DFT results

formula, space group, case, observed, theory, result
Pd5Zn2Al, I4/mmm, "(100) surface, 8.0 Å film", -, PBEsol, surface energy 1.68 J/m²
IrTe₂, P2/m, -, "IrTe2 (C2): volume = 23.77 Å³/atom (100 K, diffraction)", LDA, volume 23.3 Å³ per atom